Calculated properties

| crystal | symmetry | system | method | remark | result | experiment |
|---|---|---|---|---|---|---|
| C4H6CuN8 | P21/c | - | r2SCAN+rVV10 | - | n(Cu 3d) per atom summed over filled states 9.3; centroid of the occupied Cu 3d PDOS (E_VBM = 0) -2.10 eV; n(C 2p) per atom summed over filled states 2.1; centroid of the occupied C 2p PDOS (E_VBM = 0) -5.12 eV; n(N 2p) per atom summed over filled states 3.9; centroid of the occupied N 2p PDOS (E_VBM = 0) -4.46 eV | - |
| Sc2GaF9 | P-3m1 | - | r²SCAN | without LO-TO splitting | highest-frequency Γ mode without LO–TO splitting 678 cm^-1 | - |
| HfO2 | C2/m | - | PBEsol | doubtful: two programs disagree under PBEsol | mean coefficient of linear thermal expansion at T = 300 K 0.809 10⁻⁶/K | HfO2 (monoclinic, P21/c): linear thermal expansion coefficient 5.8 10⁻⁶/K (polycrystal, 298 to 1573 K) |
| amorphous Si75Al25 oxide | - | - | r2SCAN+rVV10 | a learned potential made the glass | density ρ 2.300 g/cm^3; elastic modulus 70.895 GPa; average cation coordination number 3.995; avg. bond length 1.648 Å; ΔE_f -2.989 eV per atom | - |
| C9H12N2O3S | P-1 | - | r2SCAN+rVV10 | - | formation energy relative to the convex hull 201 meV per atom; cohesion energy 4.67 eV per atom; density ρ 1.49 g/cm^3 | - |
| Cu11In9 | P2/m | - | r²SCAN | - | mean Bader charge on copper atoms -0.23 e; mean Bader charge on indium atoms 0.28 e | - |
| ScMo6S8 | P1 | - | r²SCAN | - | Fermi-level DOS projected onto Sc 3d orbitals (per eV per Sc atom) 0.22; Fermi-level DOS projected onto Mo 4d orbitals (per eV per Mo atom) 0.85; Fermi-level DOS projected onto S 3p orbitals (per eV per S atom) 0.24 | - |
| Li2HfF6 | P-31m | - | HSE06 | - | mean atomic volume 11.0 Å³ per atom | volume 11.06 Å³/atom (293 K, diffraction) |
| CaYIn2 | P4/mmm | - | r²SCAN | - | mean Bader basin volume V_Bader of Ca 15.0 Å^3; mean Bader basin volume V_Bader of Y 18.9 Å^3; mean Bader basin volume V_Bader of In 37.5 Å^3 | - |
| Ba5RhP | P21/m | - | r2SCAN+rVV10 | - | ħω_p 1.01 eV; RMS Fermi velocity 2.09 ×10⁵ m/s; ρλ 107 ×10⁻¹⁶ Ω m²; ħω_p,min 0.32 eV; highest plasma frequency ω_p in any direction 1.25 eV; resistivity scaling figure of merit ρλ for the best axis 69.0 ×10⁻¹⁶ Ω m² | - |
| Mg14ZrAl | Amm2 | - | r²SCAN | - | bare Drude plasma energy 4.03 eV; unscreened plasma energy (minimum over polarisation directions) 3.45 eV; lowest volume plasmon energy E_p 11.62 eV; localized surface plasmon resonance quality factor −ε_1/ε_2 at 633 nm 1.2; solar absorptance of an opaque sample 21 %; luminous transmittance T_lum for a 10 nm thin film 20 % | - |
| CaCuZn2 | R3m | - | r²SCAN | - | Fermi-level DOS projected onto Ca 3d orbitals (per eV per Ca atom) 0.49; Fermi-level DOS projected onto Cu 3d orbitals (per eV per Cu atom) 0.075; Fermi-level DOS projected onto Zn 3d orbitals (per eV per Zn atom) 0.008 | - |
| BaZnPF | P4/nmm | - | r²SCAN | - | B/G 1.76; longitudinal wave speed c_L 4.53 km s⁻¹; transverse sound velocity 2.58 km s⁻¹; average speed of sound 2.86 km s⁻¹; T_D 312 K; minimum lattice thermal conductivity 0.72 W/m·K | - |
| Ti2GeC MAX phase | - | - | HSE06 | - | E_f -0.94 eV per atom | - |
| C12H12Br3N2Sb | P-1 | - | r2SCAN+rVV10 | - | EFG tensor eigenvalue V_zz for Sb 12.0 ×10²¹ V/m²; quadrupole asymmetry parameter for antimony 0.93; unsigned quadrupole coupling constant (QCC) of Sb 158 MHz; Sb NQR frequency ν_NQR (highest line) 42.3 MHz | - |
| ZrPd2 | I4/mmm | - | r²SCAN | - | EFG tensor eigenvalue V_zz for Zr 0.48 ×10²¹ V/m²; quadrupole asymmetry parameter for zirconium 0.00; unsigned quadrupole coupling constant (QCC) of Zr 2.05 MHz; Zr NQR frequency ν_NQR (highest line) 0.616 MHz | - |
| LiNbO3-type LiTaO3 | - | uniaxial strain ε = +2% along [1-100] | HSE06 | - | a 5.214 Å; c-axis length 13.72 Å; density ρ 7.360 g/cm^3; average distance from each atom to its closest neighbor 1.940 Å; minimum first-shell distance around Ta 1.906 Å; longest Ta–X distance (X = first-shell neighbor) 2.091 Å | unstrained LiTaO3 (R3c): a = 5.154, c = 13.783 Å (single crystal), density 7450 kg/m³ (single crystal, trigonal 3m) |
| Rb4Sr2ZrNbO7N | Pc | - | r2SCAN+rVV10 | - | computed bandgap 3.35 eV | - |
| NaCu2VS4 | P-42m | uniaxial strain ε = -1.2% along [110] | HSE06 | - | mean atomic volume 25.3 Å³ per atom | - |
| Na3Mn2US6 | C2/m | - | r²SCAN | - | magnitude of the Mn spin magnetic moment with spin-orbit coupling 4.35 Bohr magnetons; magnitude of the U spin magnetic moment with spin-orbit coupling 1.09 Bohr magnetons; total spin magnetic moment with spin-orbit coupling 0.93 μB per formula unit | - |
| γ-Si3N4 | Fd-3m | - | r²SCAN | - | CBM effective mass 0.40 m0 | Si3N4 (amorphous): electron mass 0.5 m_e (film, approximate value) |
| La5Mg4Zn | P4/mmm | - | r²SCAN | - | G 21.3 GPa; Young's modulus E 53.4 GPa; Poisson's ratio 0.25; density ρ 4.67 g/cm^3; bulk modulus 36.1 GPa; universal anisotropy index A^U 2.3 | - |
| AlNbO4 | I4_1md | - | TM | - | mean atomic volume 10.3 Å³ per atom | - |
| CdTe | - | P_{Te}-As_{Te} | r²SCAN | a lower state of As_Te–P_Te(+1) may be missing | metastable charge-state transition level (+/0) referenced to the VBM 0.19 eV | - |